DFT results

LDA predicts that monoclinic MgCdZnO₃ (No. 8) (uniaxial ε_[001] = +3%, ε⊥ = 0) has a calculated Eg (direct) of 0.665 eV.

r²SCAN+U gives CsK2FeO4 (I-42m) a density ρ of 3.41 g/cm^3.

PBEsol gives trigonal BeCdSSe (No. 156) (remark: doubtful) a mean electronic dielectric constant ε∞ of 6.771 and a n∞ (orientational average) of 2.602.

PBEsol gives zinc-blende CdTe a volume per atom of 34.3 Å3/atom. Measurements on it find a volume of 34.01 Å³/atom (diffraction).

HSE06 predicts that Cd2TiO4 (Pbam) has a calculated energy band gap of 3.10 eV.

a calculation of effective masses (r²SCAN on HSE06's structure, without spin-orbit coupling) predicts that rhombohedral KScTe₂ (No. 166) has a smallest principal effective mass of holes of 0.31 m_0, an effective hole mass mh* along the direction of largest mass of 3.17 m_0, a valence-band DOS effective mass of 0.99 m_0, an energy separation between the highest and second-highest valence bands at the VBM k-point of 0.00 eV and a closest approach in energy of the top valence band to the next lower band around the VBM of 0.00 eV.

PBEsol predicts that hexagonal TaMoN₂ (No. 187) has a min. optical phonon freq. at Γ (imag. as negative) of 157.0 cm^-1 and a 300 K electron mean free path of 3.181 nm.

PBEsol gives orthorhombic ordered Si₀.₅Ge₀.₂₅Sn₀.₂₅ (No. 25) (biaxially strained by +1.5% in the (001) plane) a min. optical phonon freq. at Γ (imag. as negative) of 74.32 cm^-1.

r2SCAN gives D022 ZrAl3 (I4/mmm) a phonon-limited resistivity at 300 K along the most conductive direction (r2SCAN) of 10.96 μΩ-cm, a r2SCAN electrical resistivity anisotropy ratio (max/min) of 1.08, an electrical resistivity due to phonon scattering at 77 K, calculated with Ziman's formula and the r2SCAN functional of 1.09 μΩ-cm, a phonon-limited (1/ρ)(dρ/dT) at T = 300 K from r2SCAN of 0.40 % per K, a Drude momentum relaxation time at T = 300 K calculated with r²SCAN of 19.3 fs and a Drude plasma frequency calculated with r2SCAN of 4.75 eV.

r²SCAN+U gives orthorhombic Na₂CaCrO₄ (No. 31) a formation enthalpy of -2.28 eV/atom.

r²SCAN+U predicts that monoclinic MnSe₂O₅ (No. 15) has a formation enthalpy of -1.23 eV/atom.

r²SCAN+D4 predicts that monoclinic Sb₂O₂(SO₄) (No. 15) has a density ρ of 4.50 g/cm^3 and an energy relative to competing phases of 19 meV atom⁻¹. Measurements on Sb2O2(SO4) (phase not stated) find a density of 4.89 g/cm³ (listed as specific gravity).

LDA predicts that cubic ordered Cs₀.₇₅Na₀.₂₅I (No. 221) has a formation enthalpy of -1.69 eV/atom.

r2SCAN predicts that Ba2SrTeO6 (C2/m) (remark: without LO-TO splitting) has a top zone-centre optical mode of 727 cm^-1.

r²SCAN+U gives MgMnVF6 (P42nm) a volume per atom of 12.2 Å3/atom.

r2SCAN gives monoclinic Sr₂ReTcO₆ (No. 14) a calculated energy band gap of 0.80 eV.